DFT results

Task: estimate the r²SCAN+U result for FeCaSbO5 (#15).
Answer: E(VB) − E(VB−1) in the spin channel of the valence-band maximum 0.04 eV

Task: estimate the r²SCAN+U result for Tl2CoGeO6 (R3).
Answer: E(VB) − E(VB−1) in the spin channel of the valence-band maximum 0.10 eV

Task: estimate the r2SCAN result for Zr2La2O5SeS (#63).
Answer: mean atomic volume 18 A^3/atom

Task: estimate the r²SCAN with spin–orbit coupling result for electrons in Ti2Ni2AlSb (I-42d) (remark: The undoped crystal's own electrons and holes change the coefficient by 10 μV/K or more up to 10¹⁸ per cm³ at 600 K and up to 10¹⁹ at 900 K, and the second set's often at heavier doping and lower temperature too. Those values hang on the gap, and on giving electrons and holes the same relaxation time. HSE06 gives these bands a gap of 0.79 eV).
Answer: Seebeck coefficient α for a doping density of 1e+18/cm³ at 900 K -279 μV K⁻¹, Seebeck coefficient α for a doping density of 1e+19/cm³ at 900 K -341 μV K⁻¹, Seebeck coefficient α for a doping density of 1e+20/cm³ at 900 K -336 μV K⁻¹ and Seebeck coefficient α for a doping density of 1e+21/cm³ at 900 K -160 μV K⁻¹

Task: estimate the r²SCAN+rVV10 result for Ba4AgBi8 (Pmm2).
Answer: silver electric field gradient (V_zz) -2.25 ×10²¹ V/m² and quadrupole asymmetry parameter for silver 0.69

Task: estimate the HSE06 result for a pair made of an yttrium-on-zirconium substitution and a magnesium-on-hafnium substitution (Y_Zr–Mg_Hf) in HZO (#7) (ordered mixed crystal) (remark: the host may rearrange around Mg_Hf–Y_Zr(0); the host may rearrange around Mg_Hf(+1); a lower state of Mg_Hf(+1) may be missing).
Answer: E_bind for (Mg_Hf–Y_Zr)⁰ from Mg_Hf⁺ + Y_Zr⁻ (positive = bound) 0.74 eV

Task: estimate the r2SCAN result for RhNiHf4 (#97).
Answer: mean Bader effective charge Q_B of Hf 0.89 e, mean Bader effective charge Q_B of Ni -1.53 e and mean Bader effective charge Q_B of Rh -2.04 e

Task: estimate the r2SCAN result for 4H-silver (uniaxial strain ∥ [11-20]: -1%).
Answer: mean atomic volume 17 A^3/atom
Measurements on unstrained Ag (P63/mmc) find a volume of 18.04 Å³/atom (diffraction).